{"compound": "Sr7MnTaW7O32", "space_group": "P1", "method": "r2SCAN+U+rVV10", "formation energy [eV per atom]": -2.76}
{"compound": "I6LuSb", "space_group": "C2", "system": "2D form, 1 layer thick", "method": "HSE06+D3", "average nearest-neighbor distance [Å]": 2.990, "thickness d from the bottommost to the topmost atom [Å]": 3.472, "unit cell dimension a [Å]": 7.534}
{"compound": "MgN2Ru", "space_group": "Pna21", "method": "HSE", "cell volume per atom [Å³ per atom]": 12.3}
{"compound": "Cu4ZnAl3", "space_group": "Pmma", "system": "neutral Zn-on-Cu antisite (site 2 of 2), 32-atom cell, from the pure elements", "method": "HSE", "remark": "doubtful: it includes the strain energy of another functional's geometry", "E_f [eV]": 0.89}
{"compound": "Au6Cu2Pd3", "space_group": "P-1", "method": "r²SCAN", "principal EFG component V_zz at the Cu site [×10²¹ V/m²]": -0.86, "EFG asymmetry (Cu)": 0.05, "Cu quadrupolar coupling constant C_Q (absolute value) [MHz]": 4.58, "maximum copper nuclear quadrupole resonance (NQR) frequency [MHz]": 2.29}
{"compound": "Co2Ge3", "space_group": "C2/c", "method": "r²SCAN", "bulk modulus K [GPa]": 131}
{"compound": "rubidium-intercalated graphite (RbC8)", "method": "r²SCAN", "bare intraband plasma frequency ħω_p [eV]": 3.96, "smallest eigenvalue of the unscreened plasma frequency tensor [eV]": 1.02, "energy of the lowest plasmon mode [eV]": 2.42, "transparency bandwidth above the plasmon resonance [eV]": 0.74, "plasmonic figure of merit −ε′/ε″ at 633 nm": 2.4, "percentage of solar radiation absorbed by an opaque slab [%]": 50}
{"compound": "ruthenium(VIII) oxide (RuO4)", "space_group": "C2/c", "system": "ε_biax = -3% in the (100) plane", "method": "vdW-DF", "electron effective mass m* [m₀]": 2.36}
{"compound": "MgMoO4Sc", "space_group": "Imma", "system": "at a temperature of 300 K", "method": "r2SCAN+U", "lattice thermal conductivity κ_L of an individual 100 nm crystallite along the a axis [W/mK]": 12, "grain-interior phonon thermal conductivity parallel to b at 100 nm grain size [W/mK]": 12, "single-grain lattice thermal conductivity κ_l (c axis, 100 nm grain) [W/mK]": 12}
{"compound": "SrAg2Ge2", "space_group": "I4/mmm", "method": "r²SCAN", "remark": "without LO-TO splitting", "highest-frequency Γ mode without LO–TO splitting [cm⁻¹]": 223}
{"compound": "STe2Zr", "space_group": "P21/m", "method": "SCAN+rVV10", "remark": "doubtful: this method may have relaxed the cell to another structure than the given one", "DOS near E_F (about ±0.4 eV) [states/eV per atom]": 0.205}
{"compound": "CoPt3", "space_group": "Pm-3m", "method": "LDA", "cell volume per atom [Å³ per atom]": 13.8, "observed": "volume 14.06 Å³/atom (diffraction)"}
{"compound": "monolayer ZrSe3 on Os(10-10)", "method": "r2SCAN+rVV10", "remark": "the sheet didn't stay whole", "unrelaxed W_sep [J m-2]": 2.986, "vertical distance between the monolayer and the surface [Å]": 2.057, "contact work function [eV]": 5.207, "sheet-induced vacuum level shift [eV]": 0.195}
{"compound": "H2LuO2S2Y", "space_group": "Pm", "system": "ε_biax = +1.2% in the (001) plane", "method": "GGA-PBEsol", "strong-absorption edge at α = 10 × 10⁴ cm⁻¹ [eV]": 3.540, "reflectance R at λ = 589 nm [%]": 18.61, "n at 589 nm": 2.517, "absorption index k at 589 nm": 0.000, "n at 193 nm": 2.168, "absorption index k at 193 nm": 1.449}
{"compound": "H4MgSr", "space_group": "Cmc21", "method": "r²SCAN", "cell volume per atom [Å³ per atom]": 12.4}
{"compound": "cuprite dicopper oxide", "system": "Na incorporated on the Cu sublattice neighboring N incorporated on the O sublattice (Na_{Cu}–N_{O})", "method": "HSE", "M_tot (q = 0) [μB]": 1, "M_tot (q = -1) [μB]": 0}
{"compound": "CdCu2GeS2Te2", "space_group": "C2", "system": "Er incorporated on the Cd sublattice (Er_{Cd}), optimal growth conditions for forming the defect", "method": "r2SCAN with HSE06 band edges", "remark": "further charges may be stable", "formation energy ΔE_f with the Fermi level at the center of the bandgap [eV]": 1.69}
{"compound": "Al2InN4Y", "space_group": "I-4", "system": "neutral N vacancy (V_{N}), 40-atom supercell, elemental reference states", "method": "MACE-MPA-0 (machine-learned potential)", "E_f [eV]": 2.86}
{"compound": "NiSn6Sr2", "space_group": "P-3m1", "method": "r²SCAN", "electronic density of states at the Fermi level N(E_F) [per eV per atom]": 0.42}
{"compound": "La4Te5Y", "space_group": "I4/mmm", "method": "r2SCAN+rVV10", "reflectance dip wavelength [nm]": 480, "R_min at the reflectivity dip [%]": 12}
{"compound": "Sr2Nb2O5N", "space_group": "P4/mmm", "method": "r²SCAN", "Im ε_inter at ħω = 0.5 eV": 1.0, "Im ε_inter at ħω = 0.75 eV": 0.22, "Im ε_inter at ħω = 1 eV": 0.06, "Im ε_inter at ħω = 1.25 eV": 0.02, "Im ε_inter at ħω = 1.5 eV": 0.01, "Im ε_inter at ħω = 2 eV": 0.19}
{"compound": "ClI3K2", "space_group": "P-1", "method": "GGA-PBEsol", "G_H [GPa]": 3.71, "Hill-averaged Young's modulus [GPa]": 9.77, "largest normal-mode wavenumber at the simulation cell's Brillouin-zone center [cm⁻¹]": 223.5, "ν_VRH": 0.317, "polycrystalline longitudinal elastic wave velocity v_l [km/s]": 2.099, "polycrystalline transverse sound velocity [km/s]": 1.087}
{"compound": "Al3As2Sb", "space_group": "P3m1", "system": "at 4 GPa", "method": "r²SCAN", "cell volume per atom [Å³ per atom]": 23.7}
{"compound": "Ba3TiS5", "space_group": "I4/mcm", "method": "r²SCAN", "cell volume per atom [Å³ per atom]": 27.9, "observed": "volume 27.40 Å³/atom (diffraction)"}
{"compound": "Co4Ni", "space_group": "R-3m", "system": "double counting: fixed, bands: pbesol, kelvin: 600", "method": "PBEsol+DMFT at 600 K with a fixed double counting, paramagnetic", "paramagnetic DMFT band gap [eV]": 0.0, "DMFT mass enhancement": 2.03, "Sommerfeld coefficient γ per formula unit from DMFT [mJ/(mol K²)]": 69.8, "largest long-time local moment (z component, paramagnetic DMFT) [μB]": 0.74, "highest DMFT-calculated instantaneous local moment along the quantization axis [μB]": 1.61}
{"compound": "AgNpScSe4", "space_group": "Imma", "method": "HSE", "calculated bandgap [eV]": 1.78}
{"compound": "gadolinium orthotantalate (GdTaO4)", "space_group": "Cmc21", "method": "r²SCAN", "largest spin magnetic moment in an atom-centered sphere [μB]": 6.85, "average spin splitting within 1 eV below the valence band maximum [eV]": 0.017, "mean spin splitting ⟨ΔE_s⟩ of the empty bands (lowest 1 eV) [eV]": 0.006, "energy by which the best altermagnetic configuration is favored over the best non-altermagnetic one [meV per magnetic atom]": 0.0}
{"compound": "C6H4HgN4S2", "space_group": "C2/c", "method": "r2SCAN+rVV10", "formation energy [eV per atom]": 0.14}
{"compound": "AsCdK2Na2Sb(0001)", "space_group": "R3m", "method": "r²SCAN", "γ_surf [J m-2]": 0.20}
{"compound": "CoTe", "space_group": "P4/nmm", "system": "sheet, 3 layers", "method": "rVV10", "cleavage energy [J m-2]": 0.65}
{"compound": "Nb2Se6Ti", "space_group": "C2/m", "method": "r2SCAN+rVV10", "modulus of rigidity [GPa]": 28.7, "Young's modulus of elasticity [GPa]": 70.2, "Poisson's ratio (μ)": 0.22, "mass per unit volume [g/cc]": 5.93, "hydrostatic bulk modulus [GPa]": 35.9, "A^U": 2.6}
{"compound": "InS3Si", "space_group": "C2/m", "system": "at a temperature of 600 K", "method": "r2SCAN+rVV10", "κ_L along b [W/mK]": 2.9}